Calculated properties

hexagonal Nb2PbC (space group P6_3/mmc, hexagonal)
functional: HSE06 hybrid DFT
remark: without LO-TO splitting
top zone-centre optical mode: 650 1/cm

monoclinic KCeSiS4 (space group P2_1, monoclinic)
functional: r²SCAN+rVV10
remark: without LO-TO splitting
top zone-centre optical mode: 560 1/cm

monoclinic SrPuO4 (space group C2/m, monoclinic)
functional: r2SCAN meta-GGA
remark: without LO-TO splitting
top zone-centre optical mode: 653 1/cm

V3Re5 (space group P4/mmm)
functional: HSE06 hybrid DFT
remark: without LO-TO splitting
top zone-centre optical mode: 365 1/cm

hexagonal ordered GaSe0.75S0.25 (space group P6_3mc, hexagonal), biaxial ε∥ = -2.4%, (0001) plane
functional: rVV10
remark: without LO-TO splitting
top zone-centre optical mode: 324 1/cm
measured: unstrained GaSe0.75S0.25 (alloy, P-6m2): highest zone-centre phonon = 324.9 cm⁻¹ (300 K, Raman scattering)

Cd4ZnO5 (space group I4)
functional: r2SCAN meta-GGA
remark: without LO-TO splitting
top zone-centre optical mode: 446 1/cm

Ta3Au2 (space group I4/mmm)
functional: WC
remark: without LO-TO splitting
top zone-centre optical mode: 184 1/cm

CdSiF6 (space group R-3)
functional: r2SCAN meta-GGA
remark: without LO-TO splitting
top zone-centre optical mode: 710 1/cm

cubic NaBaHfNbO6 (space group F-43m, cubic)
functional: DFT (PBEsol)
remark: without LO-TO splitting
top zone-centre optical mode: 867 1/cm

rhombohedral magnesium hexafluorostannate (MgSnF6) (space group R-3, rhombohedral)
functional: DFT (PBEsol)
remark: without LO-TO splitting
top zone-centre optical mode: 612 1/cm

rhombohedral ordered Sn0.6Si0.3Ge0.1 (space group R3m, rhombohedral), at 4.5 GPa
functional: PET-OMAD-S (machine-learned potential)
remark: without LO-TO splitting
top zone-centre optical mode: 382 1/cm

tetragonal AgCu2SbO4 (space group I-42m, tetragonal)
functional: r2SCAN meta-GGA
remark: doubtful: it relaxed to a cell whose proportions differ from the given one's by over 8%; without LO-TO splitting
top zone-centre optical mode: 608 1/cm

monoclinic tungsten oxytribromide (WOBr3) (space group C2/m, monoclinic), uniaxially strained by -2% along [100]
functional: r²SCAN+rVV10
remark: without LO-TO splitting
top zone-centre optical mode: 522 1/cm

ZnSiPSb (space group Cc), +1.5% biaxial strain in the (001) plane, other dimensions held
functional: DFT (PBEsol)
remark: without LO-TO splitting
top zone-centre optical mode: 439 1/cm

Cr2Ti3GeO11 (space group P-1)
functional: r²SCAN+U
remark: without LO-TO splitting
top zone-centre optical mode: 807 1/cm

tetragonal RuZnGa2 (space group P4/mmm, tetragonal)
functional: DFT (PBEsol)
remark: without LO-TO splitting
top zone-centre optical mode: 218 1/cm